DFT results

| Crystal | Space group | System | experiment | Theory | Remark | Result |
|---|---|---|---|---|---|---|
| Sr3Al2Ge2 | Immm | - | - | HSE06 + spin-orbit coupling | - | thermopower S (undoped, c direction, 300 K) -10 μV K⁻¹; thermopower S (undoped, c direction, 600 K) -23 μV K⁻¹; thermopower S (undoped, c direction, 900 K) -39 μV K⁻¹ |
| HgCdTe<sub>2</sub> (100) [zincblende (110)] on ZnP<sub>2</sub> (001) | - | - | - | r2SCAN+rVV10 | - | ideal work of separation (W<sub>sep</sub>) 0.42 J m⁻²; minimum atom–atom distance between film and substrate 2.49 angstrom; interfacial dipole energy 0.19 eV |
| NdPdSn | P-62m | - | - | r²SCAN | - | elastic shear modulus 45.2 GPa; Young's modulus E 117 GPa; ν 0.30; ρ 8.87 g/cm^3; bulk modulus B 95.2 GPa; universal elastic anisotropy index 0.16 |
| Au<sub>3</sub>Pt(11-20) surface | R-3m | t<sub>film</sub> = 8.5 Å | - | LDA | doubtful | density of states within about 0.2 eV of the Fermi energy 0.465 states/eV per atom |
| WMo | P4/nmm | (100) surface, ending in WMo over WMo | - | r²SCAN | - | WF 4.7 eV |
| ZrNpPbO<sub>6</sub> | P-31c | - | - | r²SCAN | - | electron DOS effective mass 12 m0; effective DOS N<sub>c</sub> (T = 300 K) 1e+21 cm⁻³; splitting between the lowest CB and the next like-spin CB 0.00 eV; energy separation to the opposite-spin conduction band minimum 0.12 eV; m<sub>h</sub> 3.0 m0; hole density-of-states effective mass 1.7 m0 |
| Cd<sub>5</sub>SSe<sub>3</sub>Te | R3m | under an applied pressure of 8 GPa | - | GGA-PBEsol | doubtful: the gap is so narrow that the bands may be crossed or inverted | calculated direct band gap 0.068 eV |
| caesium nitrite (CsNO<sub>2</sub>) | P3<sub>1</sub>21 | interstitial Li atom (Li<sub>i</sub>) | - | r2SCAN with HSE06 band edges | - | zero-phonon line for hole capture in charge state 0 2.85 eV; reorganisation energy λ for hole capture by a centre of charge 0 0.84 eV; average vibrational quantum for hole capture by a center of charge 0 116 meV; classical barrier ΔE<sub>b</sub> for non-radiative hole capture in the 0 charge state 1.21 eV; PL peak position for radiative hole capture by the 0 charge state 2.01 eV |
| AlY<sub>3</sub>Te<sub>6</sub> | Cmc2<sub>1</sub> | - | - | r2SCAN+rVV10 | - | C11 94.6 GPa; C12 28.0 GPa; C13 27.9 GPa; C22 78.5 GPa; C23 20.9 GPa; C33 87.5 GPa |
| MnMg<sub>6</sub>S<sub>8</sub>(110) surface | Fm-3m | top layer a half layer of S, then a half layer of Mg, a half layer of S and Mg<sub>2</sub>MnS<sub>4</sub> | - | r²SCAN | - | Δz of surface S (positive away from the slab center) 0.08 angstrom |
| C<sub>14</sub>H<sub>9</sub>O<sub>10</sub>S<sub>2</sub>Yb | P-1 | - | - | r2SCAN+rVV10 | - | C45 12.2 GPa; C46 -8.7 GPa; C56 -10.0 GPa |
| TiCa<sub>2</sub>O<sub>4</sub> | I4/mmm | - | - | r²SCAN | - | m<sub>h</sub>* (ab plane) 2.2 m0; m<sub>h</sub>* along c 0.88 m0 |
| FeCs<sub>3</sub>Br<sub>5</sub> | I4/mcm | - | - | r2SCAN+U+rVV10 | - | atomic volume 38 Å^3/atom |
| olivine-type Mg<sub>2</sub>GeSe<sub>4</sub> | - | - | - | r²SCAN | - | elastic shear modulus 25.5 GPa; Young's modulus E 64.9 GPa; ν 0.27; ρ 4.32 g/cm^3; bulk modulus B 47.3 GPa; universal elastic anisotropy index 0.34 |
| ScCuCaTe<sub>2</sub>Se | Cmcm | conduction electrons | - | r2SCAN + spin-orbit coupling | The undoped crystal's own electrons and holes change the coefficient by 10 μV/K or more up to 10¹⁸ per cm³ at 600 K and up to 10¹⁹ at 900 K, and the second set's often at heavier doping and lower temperature too. Those values, of which some even have their sign reversed, hang on the gap, and on giving electrons and holes the same relaxation time. r2SCAN usually makes a gap too narrow. HSE06 gives these bands a gap of 0.84 eV | maximum S²σ/τ at 300 K for abs(S) ≥ 100 μV/K 3.8 ×10¹⁰ W/(m K² s); maximum S²σ/τ at 600 K for abs(S) ≥ 100 μV/K 14 ×10¹⁰ W/(m K² s) |
| CrSr<sub>2</sub>N<sub>3</sub> | P-1 | - | - | r2SCAN + spin-orbit coupling | The undoped crystal's own electrons and holes change the coefficient by 10 μV/K or more up to 10¹⁸ per cm³ at 600 K and up to 10¹⁹ at 900 K, and the second set's often at heavier doping and lower temperature too. Those values, of which some even have their sign reversed, hang on the gap, and on giving electrons and holes the same relaxation time. r2SCAN usually makes a gap too narrow. HSE06 gives these bands a gap of 1.94 eV | σ/τ in the direction of maximum conductivity at zero doping and T = 600 K 0.0033 ×10¹⁸ per Ω m s; σ/τ in the direction of maximum conductivity at zero doping and T = 900 K 0.098 ×10¹⁸ per Ω m s; undoped σ/τ along the second-best conducting axis at 600 K 0.0015 ×10¹⁸ per Ω m s; undoped σ/τ along the second-best conducting axis at 900 K 0.043 ×10¹⁸ per Ω m s; smallest eigenvalue of the σ/τ tensor at zero doping and 600 K 0.00086 ×10¹⁸ per Ω m s; smallest eigenvalue of the σ/τ tensor at zero doping and 900 K 0.026 ×10¹⁸ per Ω m s |
| LiV2O5 | Pmn21 | - | - | r2SCAN+U | - | C44 21.2 GPa; C55 43.9 GPa; C66 20.6 GPa |
| ThCeBa<sub>2</sub>N<sub>4</sub> | P2/m | - | - | r2SCAN shifted to the HSE06 gap | - | calculated absorption onset relative to the band gap 0.35 eV; lowest photon energy with direct absorption coefficient α<sub>dir</sub> ≥ 10 μm⁻¹ 1.89 eV; coefficient of direct absorption for 589 nm light 12 per μm; ideal PCE at 0.5 μm absorber thickness (direct transitions only) 23.3 % |
| ordered Mg<sub>0.5</sub>Zn<sub>0.5</sub>Pt<sub>3</sub> | Fm-3m | -2.4% equibiaxial strain in (111) | - | HSE | - | atomic volume 14 Å^3/atom |
| Ni (001)/LaOCl (001) interface | - | - | - | r2SCAN+rVV10 | - | interface distance d<sub>int</sub> 2.04 angstrom |
| B4PAsSb2 | I-42m | - | - | SevenNet-l3i5 (machine-learned potential) | - | lowest optical-branch frequency at the BZ center (negative for an imaginary mode) 147.2 cm⁻¹ |
| AuSc<sub>4</sub>SbO | Cmcm | - | - | r²SCAN | - | n(Sc 3d) per atom summed over filled states 1.9; mean energy of the filled scandium 3d states measured from the Fermi level -2.25 eV; n(Au 5d) per atom summed over filled states 9.5; mean energy of the filled gold 5d states measured from the Fermi level -5.09 eV; n(Sb 5s) per atom summed over filled states 1.5; mean energy of the filled antimony 5s states measured from the Fermi level -10.40 eV |
| Ir<sub>2</sub>FeY<sub>2</sub> | Immm | - | - | r²SCAN | - | ħω_p 2.94 eV; RMS Fermi velocity 3.27 ×10⁵ m/s; ρ<sub>0</sub> × λ 20.8 ×10⁻¹⁶ Ω m²; lowest free-carrier plasma energy 2.47 eV; ω<sub>p</sub>,max 3.46 eV; resistivity scaling figure of merit ρλ for the best axis 15.0 ×10⁻¹⁶ Ω m² |
| ordered Ag<sub>2</sub>Te<sub>0.5</sub>S<sub>2.5</sub> | I4/m | - | - | PET-OMat-S (machine-learned potential) | - | E<sub>form</sub> 0.0 eV atom⁻¹ |
| β1-InMg<sub>3</sub> | - | - | - | r²SCAN | - | B<sub>0</sub> 45 GPa |
| HoMgIn | P-62m | - | - | r²SCAN | - | electric field gradient (EFG) V<sub>zz</sub> at magnesium nuclei 0.24 ×10²¹ V/m²; EFG asymmetry parameter η at the Mg site 0.37; Mg quadrupolar coupling constant C<sub>Q</sub> (absolute value) 1.16 MHz; Mg NQR frequency ν<sub>NQR</sub> (highest line) 0.340 MHz |
| Rh<sub>6</sub>Ni<sub>5</sub>Mo | Cmmm | - | - | r2SCAN + spin-orbit coupling | - | spin magnetization 0.49 T |
| PrSO<sub>4</sub>Cl | P2<sub>1</sub>/c | - | - | r²SCAN | - | bulk modulus B 60.2 GPa |
| amorphous Al<sub>0.8</sub>P<sub>0.2</sub>O<sub>1.7</sub> | - | - | - | r2SCAN+rVV10 | a learned potential made the glass; this method failed its lab check; its conductivities tend to be low | k<sub>AF</sub> (T = 600 K) 1.37 W m-1 K-1 |
| NiCaGeH | P4/nmm | - | volume = 15.52 Å³/atom (diffraction) | BEEF-vdW | - | atomic volume 16 Å^3/atom |
| RbK3Cu2As2 | Pm | neutral Rb vacancy, 32-atom cell | - | r2SCAN+D4 | doubtful: the moment doesn't fit the electron count, so bands are partly filled on this k-mesh | total magnetization of the cell 0.500 μB; largest local spin magnetic moment μ<sub>spin</sub> 0.055 μB |
| ReUO<sub>6</sub> | P2<sub>1</sub>/m | - | - | r2SCAN+rVV10 | - | E<sub>form</sub> -2.5 eV atom⁻¹ |